{"formula": "tetragonal triuranium silicide", "lab value": "formation enthalpy -105 kJ/mol (at 298 K, by calorimetry)", "xc": "r2SCAN", "formation energy [eV per atom]": -0.25}
{"formula": "Ir₂RuYB", "sg": "P4/mmm", "xc": "r2SCAN", "states at the Fermi level [per eV per atom]": 0.32}
{"formula": "Ir₃YSi₂", "sg": "P6/mmm", "xc": "r2SCAN", "electrons per atom (filled shells, Y 4d)": 2.0, "band centre from the Fermi level (filled shells, Y 4d) [eV]": -3.07, "electrons per atom (filled shells, Ir 5d)": 8.1, "band centre from the Fermi level (filled shells, Ir 5d) [eV]": -3.50, "electrons per atom (filled shells, Si 3p)": 2.7, "band centre from the Fermi level (filled shells, Si 3p) [eV]": -5.03}
{"formula": "La3WO6(BO3)", "sg": "P63", "case": "at 300 K", "xc": "r2SCAN", "median free path (heat carriers) [nm]": 8.6, "median speed (heat carriers) [km/s]": 2.4, "median lifetime (heat carriers) [ps]": 3.7}
{"formula": "hexagonal BN(0001) on cubic ZnS(110)", "xc": "r2SCAN+rVV10", "work of separation [J/m²]": 0.26, "shortest distance across [Å]": 3.30, "interface dipole [eV]": -0.21}
{"formula": "PbCsSi₂O₄Cl", "sg": "P3̄m1", "xc": "r2SCAN", "net magnetic moment [μB per atom]": 0.00}
{"formula": "LaMg2MnH8", "sg": "P-3m1", "xc": "HSE06", "calculated least direct gap [eV]": 2.40, "calculated band gap with spin-orbit coupling [eV]": 2.02}
{"formula": "PtSr₂O₄", "sg": "I4₁/acd", "xc": "HSE06", "electronic permittivity": 5.24, "refractive index": 2.29, "birefringence": 0.189, "reflectance below the gap": 0.154, "electronic polarisability [Å³ per formula unit]": 13.7}
{"formula": "tetragonal CuInSe₂(110) on hexagonal SrCuAs(101̄2)", "xc": "r2SCAN+rVV10", "work of separation [J/m²]": 1.19, "shortest distance across [Å]": 2.35, "interface dipole [eV]": 1.37}
{"formula": "RuZnLaSrO₆", "sg": "Pc", "xc": "r2SCAN", "largest atomic moment [μB]": 1.55, "magnetisation [T]": 0.00, "lead of parallel spins over the best other order [meV per magnetic atom]": -17}
{"formula": "AlCuCaSr", "sg": "R3m", "xc": "r2SCAN+rVV10", "bulk modulus [GPa]": 24}
{"formula": "Mg₆Li₇", "sg": "R3̄m", "xc": "r2SCAN", "volume [Å³ per atom]": 20.2}
{"formula": "arsenic telluride", "sg": "Pnma", "lab value": "As2Te3 (C2/m): cohesive energy 2.64 eV per atom (heats of formation); As2Te3 (monoclinic, C2/m): density 6.25 g/cm³", "xc": "r2SCAN+rVV10", "density [g/cm³]": 5.46, "energy above competing phases [meV/atom]": 49, "cohesive energy [eV/atom]": 2.68}
{"formula": "Sr2Fe3O3Se2", "sg": "Pbam", "case": "(110) surface, ending in Fe over O and, on the other side, ending in SrSe over O", "xc": "r2SCAN", "mean surface energy [J/m²]": 0.85, "mean tensile surface stress averaged over directions [N/m]": 1.5}
{"formula": "InScO₃", "sg": "R3̄", "xc": "a search for surface states (r2SCAN)", "remark": "may differ on a face or cut of like energy", "calculated part of the gap that surface states fill [eV]": 0.58, "calculated reach of filled surface states into the gap [eV]": 0.33, "calculated reach of empty surface states into the gap [eV]": 0.26}
{"formula": "bcc Nb(110) on cubic GaSb(110)", "xc": "r2SCAN+rVV10", "shortest distance across [Å]": 2.64, "interface dipole [eV]": 0.385}
{"formula": "InRuSc₃", "sg": "Fmmm", "xc": "r2SCAN", "wavelength (dip in reflectance) [nm]": 470, "reflectance (dip in reflectance) [%]": 48}
{"formula": "orthorhombic Sr₃Sn₂O₇(100) on tetragonal SrS₂(112)", "xc": "r2SCAN+rVV10", "work of separation [J/m²]": 0.76, "shortest distance across [Å]": 2.46, "interface dipole [eV]": -1.50}
{"formula": "Ag₃Ca₂AsO₆", "sg": "C2/m", "xc": "r2SCAN", "quadrupole coupling size (As) [MHz]": 2.18, "highest NQR line (As) [MHz]": 1.21}
{"formula": "C₁₉H₁₆FN₃O", "sg": "P1̄", "xc": "r2SCAN+rVV10", "electron mass (along a) [m_e]": 5.2, "electron mass (at 11° from the normal to the ab plane) [m_e]": 37}
{"formula": "Bi₂SbTe (112̄0)", "sg": "R3̄m", "case": "9.2 Å thick film", "xc": "HSE06", "calculated band gap [eV]": 0.00}
{"formula": "NbRuMgO₆", "sg": "P4₂nm", "xc": "r2SCAN", "largest spin moment within a sphere [μB]": 1.52, "best other order less best altermagnet [meV per magnetic atom]": -40}
{"formula": "In₇Cd₆Ag₄Li₃S₂₀", "sg": "I4̄", "xc": "DD-r2SCANH with spin-orbit coupling", "excess of the least direct gap over the band gap by DD-r2SCANH [eV]": 0.03}
{"formula": "baddeleyite-type hafnium oxide", "case": "F(O) defect, atomic position 4e: 0.43, 0.17, 0.66", "xc": "DD-RSH-CAM", "emission width at 300 K (hole capture at charge 0) [eV]": 0.67}
{"formula": "CaCuP2O7", "sg": "P21/c", "xc": "r2SCAN", "net magnetic moment [μB per atom]": 0.00}
{"formula": "Pt₈Sc₂P", "sg": "P4/mmm", "xc": "SevenNet-l3i5 (machine-learned potential)", "bulk modulus [GPa]": 193}
{"formula": "23.5In₂O₃·43.2SnO₂·18.5GeO₂·14.8WO₃ glass", "xc": "r2SCAN+rVV10", "remark": "a learned potential made the glass", "density [g/cm³]": 6.469, "Young's modulus [GPa]": 101, "mean coordination of the cations": 5.55, "mean bond length [Å]": 2.044, "formation energy [eV/atom]": -1.84}
{"formula": "Cu₂La₂GeSi", "sg": "P6̄m2", "xc": "r2SCAN", "field gradient Vzz (La) [×10²¹ V/m²]": -3.58, "field gradient's asymmetry (La)": 0.00, "quadrupole coupling size (La) [MHz]": 17.8, "highest NQR line (La) [MHz]": 3.82, "field gradient Vzz (Ge) [×10²¹ V/m²]": -2.16, "field gradient's asymmetry (Ge)": 0.00}
{"formula": "SnLiFrF₆", "sg": "P312", "xc": "r2SCAN", "hole mass (in the ab plane) [m_e]": 6.0, "hole mass (along c) [m_e]": 2.0}
{"formula": "AlMo₂", "sg": "I4/mmm", "xc": "EAM (force field)", "remark": "doubtful: it relaxed to a cell whose proportions differ from the given one's by over 8%", "lowest optical phonon at the zone centre (negative if imaginary) [cm⁻¹]": 154.6}
{"formula": "ZnMn₂C", "sg": "R3̄m", "case": "N(C) defect, 1 out of 7", "xc": "HSE06", "remark": "doubtful", "substitution energy [eV]": -0.74}
{"formula": "Sn₂Ge₂SeTe₃", "sg": "R3m", "xc": "HSE06", "remark": "doubtful: it includes the strain energy of another functional's geometry", "formation energy [eV per atom]": -0.18}